Calculated properties

compound, space group, system, measured, functional, result
corundum-type In2O3, R-3c, -, -, PBE0, net magnetization 0.00 μB/atom
Rb2K2HgSb2, R-3m, at 300 K, -, r2SCAN+rVV10, lattice contribution to the thermal conductivity 0.80 W/m·K; isotopically pure κph 0.81 W/m·K; lattice thermal conductivity at a grain size of 100 nm 0.58 W/m·K; phonon thermal diffusivity Dph 0.89 mm²/s; constant-volume heat capacity 0.90 MJ/(m³ K); Cv-weighted anharmonic phonon linewidth as % of frequency 4.1
fluorite-type SrCl2, Fm-3m, -, band gap 7.5 eV (Cl K and L2), HISS+SOC, calculated minimum vertical band gap 7.444 eV
NaBaB5O9, P21/c, -, -, HSE, calculated direct band gap 6.74 eV; calculated SOC-corrected band gap 6.73 eV